Calculated properties

At the r2SCAN level, LiBeP (space group P63mc) shows an atomic volume of 12 Å³ per atom. When LiBeP (P4/nmm) is measured, the volume is 13.15 Å³/atom (diffraction).
According to r2SCAN, Y5Zr (space group Cm, #8) has an atomic volume of 32 Å³ per atom.
According to r²SCAN+D4, La2GeI2 (space group R-3m, #166) has an atomic volume of 38 Å³ per atom. As measured, it has a volume of 37.51 Å³/atom (diffraction).
At the r²SCAN+SOC level, BaZn2InSn (space group I-4m2, #119) shows an atomic volume of 25 Å³ per atom.
According to r2SCAN, Ca3Zn8Ga3 (space group Immm, #71) has an atomic volume of 18 Å³ per atom.
According to HSEsol+SOC, BaPt5 (space group P6/mmm, #191) has an atomic volume of 19 Å³ per atom.
At the r²SCAN+D4 level, ZrPo2Te3 (space group Cmcm, #63) shows an atomic volume of 36 Å³ per atom.
At the r2SCAN level, SrIrSi2 (space group Cmcm, #63) shows an atomic volume of 20 Å³ per atom.
According to r2SCAN, Au2InAl (space group R-3m) has an atomic volume of 19 Å³ per atom.
At the Stillinger-Weber (force field) level, ordered Cd0.5Zn0.5Se (space group P3m1, #156) ((0001) plane strained biaxially by -3.6%) shows an atomic volume of 24 Å³ per atom.
According to PET-OMat-S (machine-learned potential), Ca2LaInS4 (space group P2/m, #10) ((001) plane strained biaxially by -2.4%) has an atomic volume of 25 Å³ per atom.
At the HISS level, MgN6 (space group Fddd, #70) (remark: doubtful: it relaxed to a cell whose proportions differ from the given one's by over 8%) shows an atomic volume of 19 Å³ per atom.
At the PET-OMAD-S (machine-learned potential) level, Au2In2Sb (space group P-3m1) (-1.5% uniaxial strain along [11-20]) shows an atomic volume of 23 Å³ per atom.
At the HSE06 level, Mn2W (space group C2/m, #12) (remark: doubtful) shows an atomic volume of 16 Å³ per atom.
At the r2SCAN level, BaPdH2 (space group R-3m, #166) shows an atomic volume of 20 Å³ per atom.
At the r²SCAN+rVV10 level, Rb3LaU2Se6 (space group C2/m, #12) shows an atomic volume of 33 Å³ per atom.